r2SCAN+U run on Na4FePtO6 (space group C2) (remark: may be too low, without LO-TO splitting) finished: largest phonon frequency in the Brillouin zone = 594 cm^-1
DFT (r2SCAN) run on CdLaSbO (space group P4/nmm, tetragonal) finished: largest phonon frequency in the Brillouin zone = 470 cm^-1, highest longitudinal-optic mode frequency at the Brillouin zone centre = 470 cm^-1, phonon band center = 159 cm^-1, first-moment Debye temperature = 304 K, maximum phonon gap = 47 cm^-1, phonon zero-point energy E_ZP = 29.5 meV atom⁻¹
DFT (r2SCAN) run on LaYAs2O8 (space group I-4, tetragonal) finished: largest phonon frequency in the Brillouin zone = 886 cm^-1, highest longitudinal-optic mode frequency at the Brillouin zone centre = 886 cm^-1, phonon band center = 387 cm^-1, first-moment Debye temperature = 743 K, maximum phonon gap = 223 cm^-1, phonon zero-point energy E_ZP = 72.0 meV atom⁻¹
DFT (r2SCAN) run on Ag4SrF12 (space group Im-3m, cubic) (remark: has imaginary modes; may be too low, without LO-TO splitting) finished: largest phonon frequency in the Brillouin zone = 534 cm^-1
DFT (r2SCAN) run on AlScZn3O6 (space group R3m, rhombohedral) finished: largest phonon frequency in the Brillouin zone = 736 cm^-1, highest longitudinal-optic mode frequency at the Brillouin zone centre = 736 cm^-1, phonon band center = 370 cm^-1, first-moment Debye temperature = 710 K, maximum phonon gap = 0 cm^-1, phonon zero-point energy E_ZP = 68.8 meV atom⁻¹
r2SCAN+rVV10 run on Ga2Se3 (space group I4_1md, tetragonal) finished: largest phonon frequency in the Brillouin zone = 315 cm^-1, highest longitudinal-optic mode frequency at the Brillouin zone centre = 315 cm^-1, phonon band center = 160 cm^-1, first-moment Debye temperature = 307 K, maximum phonon gap = 10 cm^-1, phonon zero-point energy E_ZP = 29.7 meV atom⁻¹
DFT (r2SCAN) run on Al2GeO4 (space group Ama2, orthorhombic) finished: largest phonon frequency in the Brillouin zone = 1088 cm^-1, highest longitudinal-optic mode frequency at the Brillouin zone centre = 1088 cm^-1, phonon band center = 435 cm^-1, first-moment Debye temperature = 834 K, maximum phonon gap = 156 cm^-1, phonon zero-point energy E_ZP = 80.9 meV atom⁻¹
DFT (r2SCAN) run on AlCuTeS (space group I2_12_12_1, orthorhombic) finished: largest phonon frequency in the Brillouin zone = 420 cm^-1, highest longitudinal-optic mode frequency at the Brillouin zone centre = 420 cm^-1, phonon band center = 196 cm^-1, first-moment Debye temperature = 376 K, maximum phonon gap = 50 cm^-1, phonon zero-point energy E_ZP = 36.5 meV atom⁻¹
DFT (r2SCAN) run on PdMg2Sr (space group Cmcm, orthorhombic) finished: largest phonon frequency in the Brillouin zone = 255 cm^-1, phonon band center = 142 cm^-1, first-moment Debye temperature = 272 K, maximum phonon gap = 29 cm^-1, phonon zero-point energy E_ZP = 26.4 meV atom⁻¹, specific isochoric heat capacity c_v at T = 298 K = 0.393 kJ/(kg K)
DFT (r2SCAN) run on UCu3K2S5 (space group Cmcm, orthorhombic) finished: largest phonon frequency in the Brillouin zone = 301 cm^-1, phonon band center = 166 cm^-1, first-moment Debye temperature = 319 K, maximum phonon gap = 69 cm^-1, phonon zero-point energy E_ZP = 30.9 meV atom⁻¹, specific isochoric heat capacity c_v at T = 298 K = 0.386 kJ/(kg K)
DFT (r2SCAN) run on TiMgNd2O6 (space group P2_1/c, monoclinic) finished: largest phonon frequency in the Brillouin zone = 710 cm^-1, phonon band center = 343 cm^-1, first-moment Debye temperature = 659 K, maximum phonon gap = 21 cm^-1, phonon zero-point energy E_ZP = 63.9 meV atom⁻¹, specific isochoric heat capacity c_v at T = 298 K = 0.426 kJ/(kg K)
DFT (r2SCAN) run on rocksalt TbN finished: largest phonon frequency in the Brillouin zone = 567 cm^-1, highest longitudinal-optic mode frequency at the Brillouin zone centre = 504 cm^-1, phonon band center = 267 cm^-1, first-moment Debye temperature = 512 K, maximum phonon gap = 0 cm^-1, phonon zero-point energy E_ZP = 49.6 meV atom⁻¹
r2SCAN+rVV10 run on C6H15BrN3NaO3 (space group P31c, trigonal) finished: largest phonon frequency in the Brillouin zone = 3524 cm^-1, highest longitudinal-optic mode frequency at the Brillouin zone centre = 3524 cm^-1, phonon band center = 1208 cm^-1, first-moment Debye temperature = 2317 K, maximum phonon gap = 1372 cm^-1, phonon zero-point energy E_ZP = 224.6 meV atom⁻¹
r2SCAN+rVV10 run on In3Hg2Ag3Te8 (space group P-4, tetragonal) (remark: may be too low, without LO-TO splitting) finished: largest phonon frequency in the Brillouin zone = 176 cm^-1
r2SCAN+rVV10 run on GaInS3 (space group Cmc2_1, orthorhombic) finished: largest phonon frequency in the Brillouin zone = 419 cm^-1, highest longitudinal-optic mode frequency at the Brillouin zone centre = 419 cm^-1, phonon band center = 212 cm^-1, first-moment Debye temperature = 406 K, maximum phonon gap = 20 cm^-1, phonon zero-point energy E_ZP = 39.4 meV atom⁻¹
DFT (r2SCAN) run on ZnSeF (space group C2, monoclinic) finished: largest phonon frequency in the Brillouin zone = 529 cm^-1, highest longitudinal-optic mode frequency at the Brillouin zone centre = 529 cm^-1, phonon band center = 195 cm^-1, first-moment Debye temperature = 374 K, maximum phonon gap = 81 cm^-1, phonon zero-point energy E_ZP = 36.3 meV atom⁻¹
DFT (r2SCAN) run on InZr2C MAX phase finished: largest phonon frequency in the Brillouin zone = 582 cm^-1, phonon band center = 257 cm^-1, first-moment Debye temperature = 493 K, maximum phonon gap = 219 cm^-1, phonon zero-point energy E_ZP = 47.8 meV atom⁻¹, specific isochoric heat capacity c_v at T = 298 K = 0.275 kJ/(kg K)
DFT (r2SCAN) run on CuScGe (space group P-62m, hexagonal) finished: largest phonon frequency in the Brillouin zone = 295 cm^-1, phonon band center = 178 cm^-1, first-moment Debye temperature = 342 K, maximum phonon gap = 0 cm^-1, phonon zero-point energy E_ZP = 33.1 meV atom⁻¹, specific isochoric heat capacity c_v at T = 298 K = 0.386 kJ/(kg K)
r2SCAN+U run on MnZr4P6O24 (space group R-3, rhombohedral) finished: largest phonon frequency in the Brillouin zone = 1274 cm^-1, highest longitudinal-optic mode frequency at the Brillouin zone centre = 1270 cm^-1, phonon band center = 487 cm^-1, first-moment Debye temperature = 934 K, maximum phonon gap = 278 cm^-1, phonon zero-point energy E_ZP = 90.6 meV atom⁻¹
r2SCAN+rVV10 run on AlGeTe (space group R-3m, rhombohedral) finished: largest phonon frequency in the Brillouin zone = 405 cm^-1, phonon band center = 189 cm^-1, first-moment Debye temperature = 363 K, maximum phonon gap = 61 cm^-1, phonon zero-point energy E_ZP = 35.2 meV atom⁻¹, specific isochoric heat capacity c_v at T = 298 K = 0.301 kJ/(kg K)
DFT (r2SCAN) run on ZrSi2 (space group Pnma, orthorhombic) finished: largest phonon frequency in the Brillouin zone = 401 cm^-1, phonon band center = 253 cm^-1, first-moment Debye temperature = 486 K, maximum phonon gap = 17 cm^-1, phonon zero-point energy E_ZP = 47.1 meV atom⁻¹, specific isochoric heat capacity c_v at T = 298 K = 0.444 kJ/(kg K); vs lab value: ZrSi2 (Cmcm): Debye temperature 678 K
DFT (r2SCAN) run on L10 NiFe finished: largest phonon frequency in the Brillouin zone = 316 cm^-1, phonon band center = 207 cm^-1, first-moment Debye temperature = 397 K, maximum phonon gap = 0 cm^-1, phonon zero-point energy E_ZP = 38.5 meV atom⁻¹, specific isochoric heat capacity c_v at T = 298 K = 0.399 kJ/(kg K); vs lab value: NiFe (alloy, Fm-3m): Debye temperature 419 K (from elastic constants, from low-temperature single-crystal elastic constants)
r2SCAN+rVV10 run on ordered Mg0.25Hg0.25Zn0.5Se (space group I-42m, tetragonal) finished: largest phonon frequency in the Brillouin zone = 329 cm^-1, highest longitudinal-optic mode frequency at the Brillouin zone centre = 329 cm^-1, phonon band center = 151 cm^-1, first-moment Debye temperature = 290 K, maximum phonon gap = 54 cm^-1, phonon zero-point energy E_ZP = 28.1 meV atom⁻¹
DFT (r2SCAN) run on SrCuScS3 (space group Cmcm) finished: largest phonon frequency in the Brillouin zone = 345 cm^-1, highest longitudinal-optic mode frequency at the Brillouin zone centre = 345 cm^-1, phonon band center = 192 cm^-1, first-moment Debye temperature = 369 K, maximum phonon gap = 0 cm^-1, phonon zero-point energy E_ZP = 35.8 meV atom⁻¹